First-principles data

CrN [P63/mmc, #194] was studied in DFT-r2SCAN, where its bulk modulus B equals 265 GPa. As measured, CrN (Pnma) has a bulk modulus of 243 GPa (zero-pressure modulus from compression). Rb2CrCl3F [Immm] was studied in r²SCAN+U+rVV10, where its number of electrons in occupied 2p states per F atom equals 5.7 and its occupied F 2p band center relative to the valence band maximum equals -6.16 eV.